[r2SCAN] Zr5TiZn6 (Cmmm): zirconium 4d occupation number per atom = 3.6, centre of gravity of the occupied Zr 4d states with respect to the Fermi energy = -1.75 eV, titanium 3d occupation number per atom = 3.1, centre of gravity of the occupied Ti 3d states with respect to the Fermi energy = -1.31 eV, zinc 3d occupation number per atom = 9.9, centre of gravity of the occupied Zn 3d states with respect to the Fermi energy = -7.31 eV
[r2SCAN+rVV10] Ir(111) (Fm-3m) on a RuO2(101) (P42/mnm) substrate: work of interfacial separation = 2.57 J/m², minimum distance across the interface d_min = 1.98 Å, work function of the film minus that of the substrate = 0.295 eV
[PBEsol] AgVO3 (R-3c) (remark: without LO-TO splitting): highest-frequency Γ mode without LO–TO splitting = 803 cm^-1 [lab value: AgVO3 (C2/c): highest zone-centre phonon = 930 cm⁻¹ (powder, ATR-FTIR)]
[r2SCAN+U] CuNiFe4O8 (C2/m, #12): Fe–O nearest-neighbor distance = 1.87 Å, Cu–O nearest-neighbor distance = 1.98 Å, Ni–O nearest-neighbor distance = 2.05 Å
[r2SCAN with HSE06 band edges] rutile TiO2 (P42/mnm), Ce on Ti's site, in the growth that favours it most (remark: further charges may be stable): energy of formation for net charge 0 with the electron chemical potential at the VBM = 1.83 eV
[r2SCAN] Ba2YNbO6 (Fm-3m, #225): formation energy relative to the convex hull = 0.0 meV/atom, cohesive energy E_c = 6.56 eV per atom, ρ_calc = 6.06 g/cm^3 [lab value: density = 6.11 g/cm³]
[r2SCAN with HSE06's shift] amorphous 34.9In2O3–23.8Ga2O3–41.3ZrO2 (mol%) (remark: a learned potential made the glass): n at 633 nm = 2.056
[r2SCAN] spinel Dy2CdS4: volume = 25.3 Å^3/atom
[r2SCAN + SOC] AgMg2GaTe4 (I-42m): σ/τ at zero doping and T = 900 K = 0.00034 ×10¹⁸ per Ω m s
[HSE06] Li3Sc3TcO8 (R-3m, #166): computed bandgap = 3.29 eV
[r2SCAN+rVV10 shifted to the HSE06 gap] VSb2Se4 (C2/m, #12): computed absorption onset energy minus bandgap = 0.20 eV, optical absorption edge at 10 μm⁻¹ (direct transitions only) = 1.92 eV, absorption coefficient at 589 nm from direct transitions = 13 per μm, ideal solar conversion efficiency of a 0.5 micron thick PV cell without phonon-assisted absorption = 27.8 %
[r2SCAN] P2Te2O9 (Cc): average linear CTE at 1000 K = 11.9 ppm/K
[vdW-DF2] spinel Sn3N4 (Fd-3m): E_form = 0.38 eV per atom
[r2SCAN] HfTiCAs (P-3m1, #164): abs. cross section per particle volume (small sphere in water, 400–700 nm) = 12 μm²/μm³, abs. cross section per particle volume (small sphere in water, 700–1350 nm) = 7.1 μm²/μm³
[r2SCAN+rVV10] Bi3Te4 (Cmmm, #65) (remark: metallic, and in good metals electrons carry most of the heat): Pugh ratio (K/G) = 2.67, longitudinal acoustic velocity = 2.77 km s⁻¹, transverse sound velocity = 1.38 km s⁻¹, average sound speed v_avg = 1.55 km s⁻¹, Debye temperature = 140 K, minimum lattice thermal conductivity = 0.28 W/mK
[HSE06] GeO2 on Ge(001) with Ga incorporated on Ge sites at the interface, 1.55×10¹⁴ per cm² (remark: includes band bending; an idealized interface; this method failed its lab check): electron potential energy step due to the dopant, GeO2 side minus Ge side = 0.64 eV